Simulation summary

formula, space group, case, lab value, functional, remark, result
NiPb3O4, #167, -, -, PBEsol, doubtful, harmonic mean of the directional hole effective masses 1.209 m₀
cubic NiP2, -, hole transport, -, HSE06 + SOC, -, 300 K Seebeck coefficient when doped to 1e+18 carriers per cubic centimeter 109 μV/K; 300 K Seebeck coefficient when doped to 1e+19 carriers per cubic centimeter 117 μV/K; 300 K Seebeck coefficient when doped to 1e+20 carriers per cubic centimeter 119 μV/K; 300 K Seebeck coefficient when doped to 1e+21 carriers per cubic centimeter 50 μV/K
Pt2ThGe2, #129, -, -, r2SCAN, -, electric field gradient Vzz at Th 6.18 ×10²¹ V/m²; EFG asymmetry parameter η at the Th site 0.00; size of the Th NMR quadrupolar coupling CQ 464 MHz; highest nuclear quadrupole resonance frequency of thorium 139 MHz
Sn3Ir2RhMg3, #189, -, -, r2SCAN, -, Rh 4d projected DOS at the Fermi level (states/eV per Rh atom) 0.46; Ir 5d projected DOS at the Fermi level (states/eV per Ir atom) 0.60; Sn 5s projected DOS at the Fermi level (states/eV per Sn atom) 0.073; Sn 5p projected DOS at the Fermi level (states/eV per Sn atom) 0.44
ZrRhSi, P-62m, spin-orbit: if heavy, -, linear response in r²SCAN, -, "EPC constant λ (r2SCAN, SOC-corrected where applicable) 0.62"
inverse perovskite BaLiH3, -, -, -, r2SCAN, -, ∂Eg/∂p 33.2 meV/GPa; theoretical volume deformation potential of the band gap aV -1.30 eV; theoretical dE_g^dir/d ln V -0.33 eV; bulk modulus of elasticity 39.2 GPa
La2BaO4, #227, -, -, r2SCAN, -, mean longitudinal optical phonon energy 57 meV
ordered In1.5Ga0.5O3, #36, -, -, r²SCAN + SOC, "The undoped crystal's own electrons and holes change the coefficient by 10 μV/K or more up to 10¹⁸ per cm³ at 900 K, and the second set's often at heavier doping and lower temperature too. Those values hang on the gap, and on giving electrons and holes the same relaxation time. r2SCAN usually makes a gap too narrow. HSE06 gives these bands a gap of 2.24 eV", "conductivity-to-relaxation-time ratio (undoped, a direction, 900 K) 0.0030 ×10¹⁸ per Ω m s; intrinsic electrical conductivity in the b direction divided by the relaxation time at 900 K 0.0028 ×10¹⁸ per Ω m s; c-axis electrical conductivity per relaxation time σ/τ of the undoped material at 900 K 0.0037 ×10¹⁸ per Ω m s"
Ir3CuAl8, #89, -, -, PBEsol, doubtful: the cell and its end members may not have kept one structure, energy relative to the composition-weighted average of Al2Cu and Al2Ir in their I4/mcm forms 28.20 meV atom⁻¹
V3CsO8, #11, -, -, r²SCAN+rVV10, -, bulk modulus K 39 GPa
PbCaGeO5, #15, -, -, r2SCAN, -, mean atoms-in-molecules (AIM) charge on Ca 1.66 e; mean atoms-in-molecules (AIM) charge on Pb 2.22 e; mean atoms-in-molecules (AIM) charge on Ge 2.43 e; mean atoms-in-molecules (AIM) charge on O -1.26 e
VLiRb2F6, #225, -, -, r²SCAN+U, -, energy above the ground-state hull 0.0 meV atom⁻¹; crystal density 4.13 g/cm³
MoMnSr2O6, #15, -, "MoMnSr2O6 (P21/c): ordered moment = 4.17 μB (for Mn, 1.8 K, neutron powder diffraction)", r²SCAN+U, -, maximum sphere-projected spin moment 4.15 μ_B; energy of the most stable non-altermagnetic spin configuration with respect to the most stable altermagnetic one -6.8 meV per magnetic atom
Al2NiHf3C, #227, -, -, r2SCAN, -, total DOS at the Fermi energy calculated with SOC 0.49 per eV per atom; cohesive energy Ec including the spin-orbit interaction 6.12 eV/atom
perovskite CaSnO3(010) with a Sr3Sn2O7(100) overlayer, -, -, -, r²SCAN+rVV10, -, work of interfacial separation 2.84 J/m²; shortest interfacial contact distance 2.08 Å; interfacial dipole -2.18 eV
RhWB, #63, -, -, r2SCAN, -, CIELAB lightness 81; a* 3; b* coordinate in CIELAB colour space 1; metric chroma C*ab 3